Calculated properties

r²SCAN+U gives SrCo<sub>6</sub>O<sub>11</sub> (P6<sub>3</sub>/mmc, hexagonal) (600 K) a phonon thermal conductivity along the a axis of 6.7 W/m-K, a lattice thermal conductivity κ<sub>l</sub> in the b direction of 6.7 W/m-K and a κ<sub>ph</sub> ∥ c of 4.6 W/m-K.
r²SCAN+rVV10 gives AlSbSe<sub>4</sub> (C2/m, monoclinic) (600 K) (remark: metallic, and in good metals electrons carry most of the heat; the lattice part leaves out scattering by electrons, so may be too high) a phonon thermal conductivity along the a axis of 0.69 W/m-K, a lattice thermal conductivity κ<sub>l</sub> in the b direction of 4.6 W/m-K and a κ<sub>ph</sub> ∥ c of 4.1 W/m-K.
r²SCAN+U gives MgCoCr4O8 (I-4m2) (at 600 K) a lattice contribution to the thermal conductivity of 20 W/m-K, a κ<sub>lat</sub> without phonon-isotope scattering of 20 W/m-K, a polycrystalline lattice thermal conductivity (100 nm grain size) of 10 W/m-K, a thermal diffusivity of the lattice of 5.4 mm²/s, a C<sub>V</sub>/V of 3.64 MJ/(m³ K) and a heat-capacity-weighted anharmonic linewidth (% of frequency) of 1.1.
r²SCAN predicts that strontium orthotitanate (P2<sub>1</sub>/c, monoclinic) (300 K) has a lattice contribution to the thermal conductivity of 1.9 W/m-K, a κ<sub>lat</sub> without phonon-isotope scattering of 1.9 W/m-K, a polycrystalline lattice thermal conductivity (100 nm grain size) of 1.7 W/m-K, a thermal diffusivity of the lattice of 0.90 mm²/s, a C<sub>V</sub>/V of 2.16 MJ/(m³ K) and a heat-capacity-weighted anharmonic linewidth (% of frequency) of 3.6. In the lab, Sr2TiO4 (I4/mmm) shows a thermal conductivity of 2.9 W/(m K) (film, 200 nm, along c, 295 K, time-domain thermoreflectance).